Computed values

Hg4 I1 in C2/m, monoclinic
functional: r2SCAN+rVV10
cohesive energy: 0.99 eV/atom
DOS at the Fermi level: 0.22 per eV per atom
bare Sommerfeld coefficient: 2.55 mJ/(mol K²)
mass density: 10.57 g cm⁻³
ΔHf (incl. SOC): -0.083 eV/atom

Al1 Ru1 U1 in P-62m, hexagonal
functional: r2SCAN
cohesive energy: 5.59 eV/atom
DOS at the Fermi level: 1.03 per eV per atom
bare Sommerfeld coefficient: 7.29 mJ/(mol K²)
mass density: 11.01 g cm⁻³
ΔHf (incl. SOC): -0.514 eV/atom
experimental value: Sommerfeld coefficient = 45 mJ/(mol K²)

Mn9 Nb2 Zr1 in R-3m, rhombohedral
functional: r2SCAN
cohesive energy: 3.98 eV/atom
DOS at the Fermi level: 0.61 per eV per atom
bare Sommerfeld coefficient: 17.2 mJ/(mol K²)
mass density: 7.14 g cm⁻³

Al1 Mn3 Zr2 in C2/m, monoclinic
functional: r2SCAN
cohesive energy: 4.40 eV/atom
DOS at the Fermi level: 0.75 per eV per atom
bare Sommerfeld coefficient: 10.56 mJ/(mol K²)
mass density: 6.11 g cm⁻³

Au2 Ba13 in P-1, triclinic
functional: r2SCAN
cohesive energy: 2.45 eV/atom
DOS at the Fermi level: 0.95 per eV per atom
bare Sommerfeld coefficient: 33.8 mJ/(mol K²)
mass density: 3.94 g cm⁻³
ΔHf (incl. SOC): -0.233 eV/atom

Am1 Ba1 Cu3 O6 Sr1 in P4mm, tetragonal
functional: r2SCAN
cohesive energy: 4.92 eV/atom
DOS at the Fermi level: 0.11 per eV per atom
bare Sommerfeld coefficient: 3.2 mJ/(mol K²)
mass density: 7.20 g cm⁻³
ΔHf (incl. SOC): -2.028 eV/atom

In7 Y1 in Fm-3m, cubic
functional: r2SCAN
cohesive energy: 2.84 eV/atom
DOS at the Fermi level: 0.45 per eV per atom
bare Sommerfeld coefficient: 8.48 mJ/(mol K²)
mass density: 7.21 g cm⁻³

Bi10 Te3 in R-3m, rhombohedral
functional: r2SCAN+rVV10
cohesive energy: 2.64 eV/atom
DOS at the Fermi level: 0.06 per eV per atom
bare Sommerfeld coefficient: 1.7 mJ/(mol K²)
mass density: 8.94 g cm⁻³
ΔHf (incl. SOC): -0.082 eV/atom

C2 Ce2 Cl1 in C2/c, monoclinic
functional: r2SCAN
cohesive energy: 6.03 eV/atom
DOS at the Fermi level: 0.49 per eV per atom
bare Sommerfeld coefficient: 5.80 mJ/(mol K²)
mass density: 5.74 g cm⁻³

Ga1 Mn3 Ti2 in P63/mmc, hexagonal
functional: r2SCAN
cohesive energy: 3.88 eV/atom
DOS at the Fermi level: 0.81 per eV per atom
bare Sommerfeld coefficient: 11.40 mJ/(mol K²)
mass density: 6.26 g cm⁻³

Ca1 Cr1 In5 in P4/mmm, tetragonal
functional: r2SCAN
cohesive energy: 2.73 eV/atom
DOS at the Fermi level: 0.36 per eV per atom
bare Sommerfeld coefficient: 5.88 mJ/(mol K²)
mass density: 6.44 g cm⁻³

Al2 C2 Ti3 V1 in P3m1, trigonal
functional: r2SCAN
cohesive energy: 5.88 eV/atom
DOS at the Fermi level: 0.43 per eV per atom
bare Sommerfeld coefficient: 8.16 mJ/(mol K²)
mass density: 4.26 g cm⁻³

In6 Mg3 Sn2 in P1, triclinic
functional: r2SCAN
cohesive energy: 2.38 eV/atom
DOS at the Fermi level: 0.42 per eV per atom
bare Sommerfeld coefficient: 10.8 mJ/(mol K²)
mass density: 5.97 g cm⁻³
ΔHf (incl. SOC): -0.016 eV/atom

In1 Na3 Se8 U3 in R-3m, rhombohedral
functional: r2SCAN+rVV10
cohesive energy: 4.44 eV/atom
DOS at the Fermi level: 0.26 per eV per atom
bare Sommerfeld coefficient: 9.2 mJ/(mol K²)
mass density: 6.22 g cm⁻³
ΔHf (incl. SOC): -1.384 eV/atom

CaIn5 in Immm
functional: r2SCAN
cohesive energy: 2.62 eV/atom
DOS at the Fermi level: 0.42 per eV per atom
bare Sommerfeld coefficient: 6.00 mJ/(mol K²)
mass density: 6.51 g cm⁻³

In6Ga2Bi in C2/m
functional: r2SCAN
cohesive energy: 2.42 eV/atom
DOS at the Fermi level: 0.41 per eV per atom
bare Sommerfeld coefficient: 8.64 mJ/(mol K²)
mass density: 7.39 g cm⁻³
ΔHf (incl. SOC): 0.066 eV/atom

Ga21 Ni10 Yb4 in C2/m, monoclinic
functional: r2SCAN
cohesive energy: 3.75 eV/atom
DOS at the Fermi level: 0.46 per eV per atom
bare Sommerfeld coefficient: 37.8 mJ/(mol K²)
mass density: 8.69 g cm⁻³
ΔHf (incl. SOC): -0.497 eV/atom

Cr1 Hf1 Si1 in Pnma, orthorhombic
functional: r2SCAN
cohesive energy: 5.44 eV/atom
DOS at the Fermi level: 0.53 per eV per atom
bare Sommerfeld coefficient: 3.72 mJ/(mol K²)
mass density: 9.04 g cm⁻³
ΔHf (incl. SOC): -0.600 eV/atom

FeIn3 in P42/mnm
functional: r2SCAN
cohesive energy: 2.91 eV/atom
DOS at the Fermi level: 0.24 per eV per atom
bare Sommerfeld coefficient: 2.28 mJ/(mol K²)
mass density: 7.62 g cm⁻³

Al3 N3 V4 Y2 in C2/c, monoclinic
functional: r2SCAN
cohesive energy: 5.37 eV/atom
DOS at the Fermi level: 0.45 per eV per atom
bare Sommerfeld coefficient: 12.6 mJ/(mol K²)
mass density: 5.02 g cm⁻³

Al3 N3 Ti4 V2 in C2/c, monoclinic
functional: r2SCAN
cohesive energy: 5.60 eV/atom
DOS at the Fermi level: 0.39 per eV per atom
bare Sommerfeld coefficient: 11.0 mJ/(mol K²)
mass density: 4.61 g cm⁻³

S1 Sb3 Sc5 in P63/mcm, hexagonal
functional: r2SCAN
cohesive energy: 4.69 eV/atom
DOS at the Fermi level: 0.62 per eV per atom
bare Sommerfeld coefficient: 13.14 mJ/(mol K²)
mass density: 5.39 g cm⁻³
ΔHf (incl. SOC): -1.277 eV/atom

In6Sn in R-3
functional: r2SCAN
cohesive energy: 2.50 eV/atom
DOS at the Fermi level: 0.43 per eV per atom
bare Sommerfeld coefficient: 7.07 mJ/(mol K²)
mass density: 7.12 g cm⁻³
ΔHf (incl. SOC): 0.020 eV/atom

In in Fmmm, orthorhombic
functional: r2SCAN
cohesive energy: 2.40 eV/atom
DOS at the Fermi level: 0.45 per eV per atom
bare Sommerfeld coefficient: 1.05 mJ/(mol K²)
mass density: 7.14 g cm⁻³
experimental value: In (I4/mmm): cohesive energy = 244 kJ/mol, or 2.53 eV per atom (heat of atomization at 298 K), Sommerfeld coefficient = 1.672 mJ/(mol K²); In (face-centred tetragonal, I4/mmm): density = 7.3 g/cm³ (293.2 K)